Simulation summary

La2Ir3AgSb4 in No. 21, substitutional As impurity at the Sb site (AsSb) (site 3 of 3), 1 in 12 by HSE -> D(E) averaged from about 0.4 eV below to about 0.4 eV above EF 0.350 states/eV per atom
FeNi3Al in C2/m by r²SCAN -> mean atoms-in-molecules (AIM) charge on Fe 0.00 e, mean atoms-in-molecules (AIM) charge on Ni -0.62 e, mean atoms-in-molecules (AIM) charge on Al 1.87 e
CaCN2 in No. 166 by r²SCAN -> mean atomic volume 14.5 Å³/atom; vs lab value: volume 14.54 Å³/atom (diffraction)
BeGeN2 in No. 33 by TASK -> calculated band gap 4.78 eV; vs lab value: BeGeN2 (Pmc21): band gap 4.9 eV (powder, diffuse reflectance)
RbCoIrCl6 in No. 5 by r²SCAN+U+rVV10 shifted to the HSE06 gap -> long-wavelength refractive index 1.82, electronic dielectric constant 3.30, index of refraction at 589 nm 1.86, birefringence Δn at long wavelengths 0.046, Δn(589 nm) 0.058, Abbe number Vd 27
tetragonal scheelite BiVO4 by HSE -> length of lattice vector a 5.115 Å, lattice constant c 11.63 Å, crystallographic density Dx 7.073 g/cm³, nearest-neighbor distance averaged over all atoms 1.833 Å, mean nearest-neighbour (NN) distance of vanadium for a coordination number of 4 1.714 Å; vs lab value: a = 5.147, c = 11.722 Å (tetragonal scheelite type); BiVO4 (pucherite, Pbcn): density 6.57 g/cm³ (calculated from X-ray cell)
amorphous Co–Ni–B (63 at.% Co, 21 at.% Ni and 16 at.% B) by r²SCAN (remark: a learned potential made the glass) -> phonon heat capacity Cv(500 K) in the harmonic approximation 0.463 J g⁻¹ K⁻¹, phonon heat capacity Cv(600 K) in the harmonic approximation 0.470 J g⁻¹ K⁻¹
KZr2Te6 in Amm2 by r²SCAN+rVV10 -> Vzz at the K nucleus -0.80 ×10²¹ V/m², asymmetry parameter of the electric field gradient at K 0.31, K NQCC (absolute value) 1.16 MHz, highest nuclear quadrupole resonance frequency of potassium 0.591 MHz
perovskite PrScO3 by r²SCAN -> percentage lattice strain Δa/a at 1% volume dilatation 0.33, percent change in lattice parameter b per 1% change in volume 0.37, percent c-axis strain at 1% volumetric strain 0.29
film of hexagonal tantalum disulfide (0001) on cubic boron nitride (110) by r²SCAN+rVV10 with HSE06 band edges (remark: this method failed a lab check: a barrier's change between two metals on one substrate) -> Schottky barrier height for electrons 3.76 eV, Schottky barrier height for holes 2.04 eV
Ti2MnCo5B2 in P4/mbm by r²SCAN -> mean atomic volume 10.5 Å³/atom
Ti8Sn2Bi in C2/m by r²SCAN -> number of 3d electrons per titanium atom in filled states 3.0, titanium 3d band centre (filled states only, Fermi level at zero) -1.32 eV, number of 5s electrons per tin atom in filled states 1.4, tin 5s band centre (filled states only, Fermi level at zero) -8.19 eV, number of 5p electrons per tin atom in filled states 3.2, tin 5p band centre (filled states only, Fermi level at zero) -3.05 eV
Si0.7Ca0.3O1.03N0.44 deposited on gallium nitride by dielectric-dependent PBE0 (remark: a learned potential made the glass) -> calculated Eg,ins 6.384 eV
LaTa4O12 in Im-3m by r²SCAN (remark: the magnetic order is undecided) -> net spin moment 0.06 μB per atom
Tc2P3(100) slab in No. 12, terminated by P over P and P by r²SCAN -> work function Φ 5.23 eV
SrPt(BO3)2 in R-3, at 600 K by r²SCAN -> cubic anharmonic force as a percentage of the harmonic force at classical thermal displacements 19, percent of heat-carrying phonon scattering due to four-phonon processes 12, coherence contribution to lattice thermal conductivity in percent 6
Ba3CaLa2Fe6O16 in P4mm, (111) surface by r²SCAN+U -> surface energy σ 1.15 J/m^2
BaCoCu2O4 in No. 123 by HSE (remark: doubtful: the cells may be in different spin or electronic states, so their differences needn't come from the stated change) -> heat of formation -1.29 eV/atom
CsSb2O4(PO4) in C2/m by r²SCAN shifted to the HSE06 gap -> refractive index along c* at a wavelength of 589 nm 1.68, refractive index along the a axis at 589 nm 1.71, index of refraction along b at a wavelength of 589 nm 1.71
θ-Al2O3, at 1.5 GPa by r²SCAN -> lowest zone-center optical phonon frequency (negative if imaginary) 200.6 cm^-1, mean phonon thermal conductivity κph at a temperature of 300 K 41.65 W m⁻¹ K⁻¹, isotropic average of the lattice thermal conductivity tensor at 300 K in the absence of isotopic disorder 41.73 W m⁻¹ K⁻¹; vs lab value: Al2O3 (phase not stated) at ambient pressure: thermal conductivity 0.35 W/(cm K) (ceramic, 99.7 grade)
Nb18P3O50 in P1 by r²SCAN -> number of 4d electrons per niobium atom in filled states 2.5, niobium 4d band centre (filled states only, Fermi level at zero) -6.33 eV, number of 3p electrons per phosphorus atom in filled states 1.5, phosphorus 3p band centre (filled states only, Fermi level at zero) -7.37 eV, number of 2p electrons per oxygen atom in filled states 4.8, oxygen 2p band centre (filled states only, Fermi level at zero) -5.15 eV
CuBiO2 in No. 11, -1.5% biaxial strain in the (001) plane by GGA-PBEsol (remark: doubtful) -> total (electronic + ionic) dielectric constant 23.8
Sr2AmVO6 in No. 225 by r²SCAN -> ε″ (interband, 0.5 eV) 19, ε″ (interband, 0.75 eV) 17, ε″ (interband, 1 eV) 6.5, ε″ (interband, 1.25 eV) 3.6, ε″ (interband, 1.5 eV) 3.2, ε″ (interband, 2 eV) 0.99
Ti3PbB in No. 221 by LAK -> D(E) averaged from about 0.2 eV below to about 0.2 eV above EF 0.705 states/eV per atom